We ran r2SCAN+rVV10 shifted to the HSE06 gap on Sr2Bi2S5 (P-3m1) and found that its calculated onset energy in excess of the band gap E$_{g}$ is 0.53 eV, its direct-transition absorption onset at α = 10 × 10⁴ cm⁻¹ is 2.85 eV, its linear absorption coefficient (direct transitions, 589 nm) is 0.46 per μm and its ideal solar conversion efficiency of a 0.5 micron thick PV cell without phonon-assisted absorption is 14.9 %.
When AlVO$_{4}$ (F$\bar{4}$3m) (biaxially strained by -1% in the (001) plane) is calculated with DFT-HSE06, the D$_{calc}$ is 1.905 g/cm³, the mean nearest-neighbor separation is 1.693 Å, the minimum distance from V to its nearest neighbors is 1.684 Å, the longest V–X distance (X = first-shell neighbor) is 1.684 Å and the ε$_{zz}$ (z normal to the (001) plane) is 1.489 %.
In experiments on Nb2O5 (C2/m), the volume is 14.64 Å³/atom (diffraction). In experiments on Nb2O5 (phase not stated), the formation enthalpy is -463.2 kcal/mol (298 K). When Nb$_{2}$O$_{5}$ (C2/m) (compare: structure) is calculated with DFT (LDA), the LDA equilibrium volume is 12.76 Å³ per atom and the E$_{f}$ (LDA) is -2.930 eV per atom.
When Ra$_{2}$Pb$_{3}$O$_{8}$ (C2/m) is calculated with DFT-r2SCAN, the electron effective mass along b is 0.32 m_0, the m$_{e}$* at 9° from c is 0.36 m_0 and the effective mass of electrons at an angle of 9° to the normal of the (100) plane is 0.41 m_0.
We ran r2SCAN+U+rVV10 on NiH10As4O16 (P-1) and found that its D$_{calc}$ is 3.31 g/cm³ and its decomposition energy (negative if stable) is 13 meV/atom.
We ran DFT-r2SCAN on ScAg2Al (Fm-3m) and found that its reflectance dip wavelength is 490 nm and its dip reflectance is 36 %.
We ran DFT-HSE06 on a Si$_\text{S}$ center in olivine-type Mg$_{2}$SiS$_{4}$ (Pnma) (Wyckoff position 8d at (0.17, 0.52, 0.25)) (remark: further charges may be stable) and found that its E(4+/2+) - E$_{VBM}$ is 0.61 eV, its E$_{CBM}$ - E(4+/2+) is 3.42 eV, its E(2+/+) - E$_{VBM}$ is 1.55 eV, its E$_{CBM}$ - E(2+/+) is 2.47 eV, its E(+/0) - E$_{VBM}$ is 1.96 eV and its E$_{CBM}$ - E(+/0) is 2.07 eV.
When TiNbB$_{4}$ (Immm) is calculated with DFT-r2SCAN, the intraband plasma energy at the r2SCAN level is 6.68 eV, the electrical resistivity of a square nanowire 8 nm wide at room temperature (r2SCAN) is 16.6 uOhm cm, the phonon-limited resistivity at 77 K from the Ziman formula (r2SCAN) is 0.27 uOhm cm, the τ$_{Drude}$ (300 K, r2SCAN) is 18.4 fs, the phonon-limited temperature coefficient of resistivity α (r2SCAN, 300 K) is 0.504 % per K and the ratio of the largest to the smallest principal resistivity calculated with r2SCAN is 1.13.
We ran DFT-r2SCAN on a (10$\bar{1}$0)-oriented surface of BaSr$_{2}$Ag$_{6}$ (P6/mmm) (film thickness 14.2 Å) and found that its calculated E$_{gap}$ is 0.0 eV.
When electrons in the conduction band of orthorhombic Sr$_{2}$Ge (Pnma) is calculated with r2SCAN with spin–orbit coupling (remark: The undoped crystal's own electrons and holes change the coefficient by 10 μV/K or more up to 10¹⁹ per cm³ at 900 K, and the second set's often at heavier doping and lower temperature too. Those values hang on the gap, and on giving electrons and holes the same relaxation time. r2SCAN usually makes a gap too narrow), the absolute Seebeck coefficient S(T = 300 K) at doping level N = 1e+18 cm⁻³ is -355 μV/K, the absolute Seebeck coefficient S(T = 300 K) at doping level N = 1e+19 cm⁻³ is -171 μV/K and the absolute Seebeck coefficient S(T = 300 K) at doping level N = 1e+20 cm⁻³ is -52 μV/K.
We ran r2SCAN+U on Sr$_{6}$MnIn(BO$_{3}$)$_{6}$ (P$\bar{1}$) (temp. 600 K) and found that its lattice contribution to the thermal conductivity along a within one grain of size 100 nm is 1.3 W/(m K), its b-axis lattice thermal conductivity of a single 100 nm grain is 1.3 W/(m K) and its κ$_{L}$ ∥ c (within one 100 nm grain) is 1.2 W/(m K).
We ran DFT-r2SCAN on CuAl (P4/nmm) and found that its interband ε$_{2}$ at 0.5 eV is 19, its interband ε$_{2}$ at 0.75 eV is 24, its interband ε$_{2}$ at 1 eV is 47, its interband ε$_{2}$ at 1.25 eV is 57, its interband ε$_{2}$ at 1.5 eV is 43 and its interband ε$_{2}$ at 2 eV is 26.
When TaPt$_{12}$Al$_{3}$ (P4/mmm) is calculated with DFT-r2SCAN, the N(E$_{F}$) including spin-orbit coupling is 0.42 per eV per atom and the atomization energy per atom with SOC is 5.73 eV per atom.
We ran DFT-r2SCAN on Y4Pd3Ag (Pmm2) and found that its interband ε$_{2}$ at 3 eV is 7.1 and its interband ε$_{2}$ at 5 eV is 6.0.
We ran r2SCAN with spin–orbit coupling on holes in La3Si2O8Cl (C2/c) and found that its absolute Seebeck coefficient S(T = 900 K) at doping level N = 1e+18 cm⁻³ is 826 μV/K, its absolute Seebeck coefficient S(T = 900 K) at doping level N = 1e+19 cm⁻³ is 627 μV/K, its absolute Seebeck coefficient S(T = 900 K) at doping level N = 1e+20 cm⁻³ is 429 μV/K and its absolute Seebeck coefficient S(T = 900 K) at doping level N = 1e+21 cm⁻³ is 231 μV/K.
When MgAgTe$_{2}$ (Amm2) is calculated with PET-MAD-S 1.6 (machine-learned potential) (remark: without LO-TO splitting), the highest Γ-point phonon frequency is 217 cm⁻¹.
When Ca$_{2}$Rh$_{3}$CuSn$_{4}$ (P$\bar{4}$m2) is calculated with DFT-r2SCAN, the real relative permittivity (n² − k²) at 633 nm is -6.4 and the imaginary part of the dielectric function at 633 nm is 9.1.
We ran DFT-r2SCAN on Sc$_{4}$AgS$_{2}$ (Cmcm) and found that its D(E$_{F}$) is 0.48 per eV per atom.
We ran r2SCAN+rVV10 on ordered Ba$_{3}$As$_{0.5}$P$_{1.5}$ (R3) (temp. 600 K) and found that its lattice thermal conductivity (k$_{L}$) is 0.64 W/(m K), its isotope-pure lattice thermal conductivity (LTC) is 0.64 W/(m K), its phonon thermal conductivity κ$_{ph}$ in grains of size 100 nm is 0.54 W/(m K), its lattice component of thermal diffusivity is 0.64 mm²/s, its isochoric heat capacity per unit volume is 0.99 MJ/(m³ K) and its heat-capacity-weighted anharmonic phonon linewidth as a percentage of frequency is 6.6.
When FeSi (P213) is measured, the highest zone-centre phonon is 454 cm⁻¹ (cubic B20, single crystal, 4 K, far-infrared reflectivity). When epsilon-FeSi (P213) is calculated with AM05 (remark: without LO-TO splitting), the highest Γ-point phonon frequency is 484 cm⁻¹.
When Rh on Zr's site in amorphous ZrO2 (mean over sites) is calculated with DFT-HSE06 (remark: this method failed its lab check; a learned potential made the glass), the E(2-/3-) - E$_{VBM}$ is 4.08 eV, the E$_{CBM}$ - E(2-/3-) is 1.13 eV, the E(+/-) - E$_{VBM}$ is 1.65 eV and the E$_{CBM}$ - E(+/-) is 3.55 eV.
We ran r2SCAN+rVV10 on amorphous Si70N30 at 2.581 g/cm³ (remark: a learned potential made the glass) and found that its Young's modulus E is 159.605 GPa, its average coordination number is 3.700, its bond length averaged over all bonds is 2.073 Å, its formation energy per atom (E$_{form}$) is -0.363 eV per atom and its hydrostatic pressure is -1.758 GPa.
We ran DFT-PBEsol on ScGaCu$_{2}$O$_{4}$ (P$\bar{3}$m1) ((1+1) SL) (remark: doubtful) and found that its harmonic mean of the directional hole effective masses is 1.372 m_0.
When L21 AgAuZn$_{2}$ is calculated with DFT-r2SCAN, the ħω_p is 9.3 eV, the rms electron speed at E$_{F}$ is 1.49 ×10⁶ m/s, the density of states at the Fermi level for both spins is 0.23 per eV per atom, the electron-phonon interaction constant λ$_{el}$-ph is 0.45, the transport EPC parameter is 0.49 and the λ$_{tr}$-weighted median phonon energy is 7.1 meV.
We ran DFT-PBEsol on Cd2Zn2Se3Te (Pm) (+2.25% shear strain between [001] and [010]) (remark: without LO-TO splitting) and found that its highest Γ-point phonon frequency is 209 cm⁻¹.
When an Y$_\text{In}$ center in Y$_{3}$InO$_{6}$ (R$\bar{3}$) (Wyckoff site 3b, x = 0, y = 0, z = 0.5, growth conditions minimizing the defect formation energy) is calculated with r2SCAN with HSE06 band edges (remark: further charges may be stable; Its formation energy is below zero at every Fermi level, so either the crystal takes up this defect in bulk, or a competing phase that would limit it isn't listed), the energy of formation for net charge 0 with the electron chemical potential at the VBM is -0.12 eV.
When Sr$_{2}$H$_{4}$SeS$_{3}$ (Cm) is calculated with CAM-B3LYP, the calculated E$_{gap}$ is 7.2 eV.
We ran DFT-PBEsol on V$_{2}$H (C222) and found that its Poisson's ratio (Hill) is 0.390, its v$_{L}$ (polycrystal) is 6.645 km s⁻¹, its polycrystalline shear wave velocity is 2.818 km s⁻¹ and its θ$_{D}$^el is 448.0 K.
When Ni$_{5}$Pt$_{6}$In (P2/m) is calculated with DFT-r2SCAN, the N(E$_{F}$) including spin-orbit coupling is 0.86 per eV per atom.
We ran DFT-HSE06 on Zr on Pd's site in Bi2PdZrO6 (C2) (remark: further charges may be stable) and found that its E(2+/+) - E$_{VBM}$ is 1.61 eV and its E$_{CBM}$ - E(2+/+) is 1.00 eV.
When C$_{10}$H$_{22}$MnN$_{4}$O$_{16}$P$_{4}$ (P$\bar{1}$) is calculated with r2SCAN+U+rVV10, the valence-band effective DOS at room temperature is 7.6e+20 cm^-3, the splitting between the top valence band and the next same-spin band is 0.38 eV and the depth of the opposite-spin valence-band top below the VBM is 1.14 eV.
When Y$_{2}$PtZn$_{3}$ (Pmm2) is calculated with DFT-r2SCAN, the Y 4d electron count per atom (filled states) is 2.4, the yttrium 4d band centre (filled states only, Fermi level at zero) is -2.29 eV, the Pt 5d electron count per atom (filled states) is 9.1, the platinum 5d band centre (filled states only, Fermi level at zero) is -3.41 eV, the Zn 3d electron count per atom (filled states) is 9.9 and the zinc 3d band centre (filled states only, Fermi level at zero) is -7.34 eV.